First-principles data

[DFT-r2SCAN] MgZrIn (Amm2): formation energy = -0.30 eV/atom
[r2SCAN+U+rVV10 shifted to the HSE06 gap] MnHgRb2Br6 (C2/m, No. 12): refractive index at 589 nm (along b) = 2.13, refractive index at 589 nm (nearly perpendicular to the ab plane) = 2.21, refractive index at 589 nm (at 9° from a) = 2.22
[r2SCAN+rVV10] AuCu3Te2 (I4132, No. 214): density = 9.37 g/cm³, energy above competing phases = 156 meV/atom, cohesive energy = 3.45 eV/atom
[DFT-HSE06] Cr(N2H5)2(SO4)2 (chromous hydrazine sulfate) (P-1, No. 2): computed band gap = 4.37 eV
[DFT-r2SCAN] diaspore (aluminum oxide hydroxide): net magnetic moment = 0.00 μB/atom
[r2SCAN+rVV10] BaCuBi (P63/mmc): interband ε2 (0.5 eV) = 2.3, interband ε2 (0.75 eV) = 3.4, interband ε2 (1 eV) = 5.5, interband ε2 (1.25 eV) = 7.7, interband ε2 (1.5 eV) = 10, interband ε2 (2 eV) = 24
[HSE06 with spin–orbit coupling] AgHg2GaS4 (I-42m): undoped conductivity over relaxation time (900 K) = 0.0052 ×10¹⁸ per Ω m s
[r2SCAN+rVV10] ZnBeTe2 (Pna21): elastic constant (C11) = 102 GPa, elastic constant (C12) = 37.8 GPa, elastic constant (C13) = 25.1 GPa, elastic constant (C22) = 104 GPa, elastic constant (C23) = 25.7 GPa, elastic constant (C33) = 123 GPa
[DFT-r2SCAN] Sm3TaO7 (C2221), at 300 K: lattice thermal conductivity (a) = 2.3 W/(m K), lattice thermal conductivity (b) = 2.7 W/(m K), lattice thermal conductivity (c) = 4.3 W/(m K)
[r2SCAN+U] CuY2B4O10 (P21/c, No. 14): electrons per atom (filled shells, O 2p) = 4.9, band centre from the valence band top (filled shells, O 2p) = -3.39 eV
[DFT-r2SCAN] Hf2BaF10 (C2/c, No. 15): nearest neighbours (Hf–F) = 1.96 Å, nearest neighbours (Ba–F) = 2.68 Å
[HSE06 with spin–orbit coupling] Ca3(AsO4)2 (calcium orthoarsenate) (R-3m, No. 166), electron transport: Seebeck coefficient at 300 K (doping 1e+18 per cm³) = -384 μV/K, Seebeck coefficient at 300 K (doping 1e+19 per cm³) = -194 μV/K, Seebeck coefficient at 300 K (doping 1e+20 per cm³) = -60 μV/K
[r2SCAN+SOC] (100) PdPt2Ta surface (Pmmn, No. 59), t_film = 13.6 Å: surface energy = 2.02 J/m2
[DFT-r2SCAN] ZrNi2P2 (I4/mmm): quadrupole coupling size (Ni) = 6.26 MHz, highest NQR line (Ni) = 3.13 MHz, field gradient Vzz (P) = 5.83 ×10²¹ V/m², field gradient's asymmetry (P) = 0.00
[r2SCAN+rVV10] AgFrPS3 (C2/m, No. 12): hole mass (along b) = 1.1 m_e, hole mass (at 12° from [10−1]) = 2.6 m_e, hole mass (at 16° from [101]) = 7.9 m_e
[r2SCAN+rVV10] PtSe2 (platinum(IV) selenide) (Pa-3, No. 205): volume = 19.6 Å³/atom; vs experimental value: PtSe2 (P-3m1): volume 20.18 Å³/atom (diffraction)
[DFT-r2SCAN] PrFeGe3 (I4mm), (110) surface, ending in half a plane of Ge over PrFeGe: surface energy = 1.09 J/m2
[DFT-PBEsol] Ag3AuC4N4S4 (P1): mean electron effective mass = 0.61 m_e
[HSE06+D3] TeCl4 (tellurium(IV) chloride) (C2/c, No. 15): computed band gap = 3.88 eV
[OFR2] IrRu2V3 (C2/m, No. 12): density of states within about 0.2 eV of the Fermi level = 1.328 states/eV per atom
[r2SCAN+rVV10] Ni3Y2 (Cmce, No. 64), with the lattice vectors of Sc2Ni3: density of states within about 0.2 eV of the Fermi level = 0.518 states/eV per atom
[r2SCAN+rVV10] Ce3KS6 (P21/m, No. 11): field gradient Vzz (K) = -0.17 ×10²¹ V/m², field gradient's asymmetry (K) = 0.17, quadrupole coupling size (K) = 0.244 MHz, highest NQR line (K) = 0.123 MHz
[DFT-r2SCAN] WTi (P4/nmm, No. 129): mean interband ε2 from 800 to 2500 nm = 35
[DFT-r2SCAN] Ac2HfO5 (Pnma): net magnetic moment = 0.00 μB/atom